Q: What does r2SCAN meta-GGA give for orthorhombic Ir₂Sb₂ScTa (space group Pmn2₁)?
A: The m*_h,a is 0.30 m_e and the hole effective mass along [001] is 0.71 m_e.

Q: What does r2SCAN meta-GGA give for orthorhombic BiO₆Sr₂V (space group Cmc2₁)?
A: The compression modulus is 58 GPa.

Task: estimate the r2SCAN meta-GGA result for monoclinic C₂Cr₂Mn₃ (space group C2/c).
Answer: partial DOS of Cr 3d states at E_F per eV and Cr atom 0.41, partial DOS of Mn 3d states at E_F per eV and Mn atom 0.36 and partial DOS of C 2p states at E_F per eV and C atom 0.099

Q: What does r²SCAN+rVV10 give for SrLa5P6 (space group C2/m)?
A: The Re ε_r at 633 nm wavelength is 5.5 and the imaginary part of the dielectric function at 633 nm is 6.2.

Q: What does r²SCAN+rVV10 give for orthorhombic ordered In₀.₂Ga₀.₈As (space group Imm2)?
A: The net spin moment is 0.00 μ_B/atom.

In experiments on Ag3Sb (Pmmn), the formation enthalpy is 1.13 kJ/mol (powder, EMF of galvanic cells).
Task: estimate the r2SCAN meta-GGA result for orthorhombic Ag₃Sb (space group Pmmn).
Answer: heat of formation 0.04 eV per atom

Q: What does r²SCAN+U give for orthorhombic FeO₆Ru₃ (space group Cmmm)?
A: The spectral position of the reflectivity minimum is 520 nm and the dip reflectivity R_dip is 23 %.

Q: What does optB88-vdW give for cubic trieuropium tetrasulfide (Eu₃S₄) (space group I-43d)?
A: The net spin moment is 2.71 μ_B/atom.

Task: estimate the r²SCAN+D3(BJ)-ATM result for orthorhombic Ge₃Y (space group Cmcm) (-2% strain applied along the [010] axis).
Answer: density of states N(E) averaged over approximately E_F ± 0.2 eV 0.304 states/eV per atom, strain energy 3.434 meV atom⁻¹ and longitudinal stress in uniaxial tension (+) or compression (−) -2.723 GPa

Q: What does r²SCAN+rVV10 give for monoclinic Br₆InSb (space group C2)?
A: The E_above_hull is 15 meV atom⁻¹, the cohesive energy (E_coh) is 2.61 eV per atom, the crystallographic density D_x is 4.60 g cm⁻³ and the SOC-corrected formation energy is -0.812 eV per atom.

Task: estimate the r²SCAN+U result for triclinic Fr₂CuCr₄O₁₄·2H₂O (space group P-1).
Answer: E_above_hull 0.0 meV atom⁻¹, crystallographic density D_x 3.98 g cm⁻³ and SOC-corrected formation energy -1.572 eV per atom

Q: What does SevenNet-0+D3(BJ) (machine-learned potential) give for monoclinic ILaN₂Zr (space group P2₁/m) (pressurized to 2 GPa) (remark: doubtful: it relaxed to a cell whose proportions differ from the given one's by over 8%)?
A: The lowest optical-branch frequency at the BZ center (negative for an imaginary mode) is 43.84 cm-1.

Q: What does r2SCAN meta-GGA give for a neutral Sc vacancy defect in rhombohedral Hf₃N₈Sc₅ (space group R-3m) (under scandium-rich conditions, 9d position at fractional coordinates 0.5, 0, 0.5)?
A: The formation energy E_f is 3.95 eV.

Task: estimate the r2SCAN meta-GGA result for K3Cu2PdF9 (space group P4/mmm).
Answer: average volume per atom 13.9 A^3/atom

Q: What does r2SCAN meta-GGA give for trigonal As₂CaMn₂ (space group P-3m1)?
A: The net spin moment is 0.00 μ_B/atom.

Task: estimate the r2SCAN meta-GGA result for cubic CuSc₅Se₈ (space group F-43m).
Answer: average second-order on-site IFC of Cu atoms 46 N/m, average second-order on-site IFC of Sc atoms 123 N/m and average second-order on-site IFC of Se atoms 107 N/m

Q: What does r2SCAN meta-GGA give for tetragonal Al₂CoNi (space group P4/mmm)?
A: The nearest-neighbour Co–Al distance is 2.47 Å and the nearest-neighbour Ni–Al distance is 2.47 Å.

Task: estimate the r²SCAN+rVV10 result for monoclinic C₄H₁₄Cl₄CuN₂ (space group P2₁/c).
Answer: effective mass of holes in the b direction 3.4 m_e, effective hole mass along a direction tilted 2° from the c axis 3.5 m_e and hole mass 2° off the bc-plane normal 28 m_e

Q: What does r²SCAN+rVV10 give for amorphous Sn57In35Zn8 oxide (remark: a learned potential made the glass; this method failed its lab check; its conductivities tend to be low)?
A: The κ_AF at 600 K is 0.921 W/(m·K).

Q: What does r²SCAN with HSE06 band edges give for interstitial H in hexagonal AgDy₃GeS₇ (space group P6₃) (at the allowed chemical potentials that minimize its formation energy)?
A: The formation energy in the +1 charge state with the Fermi level at the valence band maximum is 0.28 eV and the formation energy in the -1 charge state with the Fermi level at the valence band maximum is 3.42 eV.

Task: estimate the r²SCAN+U result for orthorhombic Nb₂Ni₄O₉ (space group Pbcn).
Answer: stiffness coefficient c44 68.1 GPa, stiffness coefficient c55 78.8 GPa and stiffness coefficient c66 82.5 GPa

Q: What does r2SCAN meta-GGA give for cubic GeHf₃O₈ (space group P-43m)?
A: The B/G ratio is 2.50, the longitudinal elastic wave velocity (v_l) is 6.30 km s⁻¹, the shear-wave speed c_s is 3.22 km s⁻¹, the mean sound speed is 3.61 km s⁻¹, the Debye temperature is 488 K and the κ_ph,min is 1.5 W/(m·K).

Task: estimate the r²SCAN with spin–orbit coupling result for holes in monoclinic CuGeP₃Si (space group Cm) (remark: The undoped crystal's own electrons and holes change the coefficient by 10 μV/K or more up to 10²⁰ per cm³ at 300 K, up to 10²⁰ at 600 K and up to 10²⁰ at 900 K, and the second set's often at heavier doping and lower temperature too. Those values, of which some even have their sign reversed, hang on the overlap, and on giving electrons and holes the same relaxation time. r2SCAN can close a real gap. HSE06 gives these bands a gap of 0.37 eV).
Answer: peak thermoelectric power factor per relaxation time at 300 K 6.9 ×10¹⁰ W/(m K² s), peak thermoelectric power factor per relaxation time at 600 K 13 ×10¹⁰ W/(m K² s) and peak thermoelectric power factor per relaxation time at 900 K 17 ×10¹⁰ W/(m K² s)

Q: What does r2SCAN meta-GGA give for orthorhombic AlCuSSe (space group I2₁2₁2₁) (remark: without LO-TO splitting)?
A: The highest phonon wavenumber at q = 0 (without LO–TO splitting) is 418 cm-1.